Experimental results

- C6H9O5N3 (P-1, Z = 2, 120 K, diffraction): unit-cell volume (measured) 425.8 Å³, or 9.26 Å³ per atom
- C10H8F3NO (P-1, 46 atoms per cell, 273 K, diffraction): unit-cell volume (measured) 480.4 Å³, or 10.44 Å³ per atom
- Ag (Fm-3m, 4 atoms per cell, 99.999% purity): unit-cell volume (measured) 68.22 Å³, or 17.06 Å³ per atom
- LuH2 (cubic fluorite, Fm-3m, 12 atoms per cell, powder XRD): unit-cell volume (measured) 127.4 Å³, or 10.62 Å³ per atom
- PaOS (tetragonal, P4/nmm, Z = 2): unit-cell volume (measured) 98.28 Å³, or 16.38 Å³ per atom
- C5H2NS (P-1, 18 atoms per cell, 173 K, diffraction): unit-cell volume (measured) 230 Å³, or 12.78 Å³ per atom
- Cu5Zn8 (γ (D8_2), I-43m, 52 atoms per cell): unit-cell volume (measured) 695.3 Å³, or 13.37 Å³ per atom
- HfGaNi2 (Fm-3m, Z = 4, diffraction): unit-cell volume (measured) 220.9 Å³, or 13.81 Å³ per atom
- Ba2MnWO6 (cubic double perovskite, Fm-3m, Z = 4, 2 K, neutron powder diffraction): unit-cell volume (measured) 548.8 Å³, or 13.72 Å³ per atom
- C7NClF4 (Pca21, Z = 4, 180 K, diffraction): unit-cell volume (measured) 736.7 Å³, or 14.17 Å³ per atom
- MnH12C6N4Cl2O2 (P21/c, 54 atoms per cell, 100 K, diffraction): unit-cell volume (measured) 591.8 Å³, or 10.96 Å³ per atom
- Cs2UBr6 (Fm-3m, 36 atoms per cell, X-ray powder diffraction): unit-cell volume (measured) 1357 Å³, or 37.68 Å³ per atom